DFT results

cubic barium stannate (space group Pm-3m)
functional: DFT-HSE06
calculated Eg (direct): 2.95 eV
calculated energy gap including spin-orbit interaction: 2.51 eV
expt.: smallest direct gap 3.5 eV (cubic perovskite, approximate), band gap 3.17 eV (cubic perovskite, single crystal, 5 K, optical absorption)

Rb4Ag2SbAs (space group Amm2)
functional: DFT-HSE06
calculated Eg (direct): 1.82 eV
calculated energy gap including spin-orbit interaction: 1.80 eV
calculated direct band gap with SOC: 1.80 eV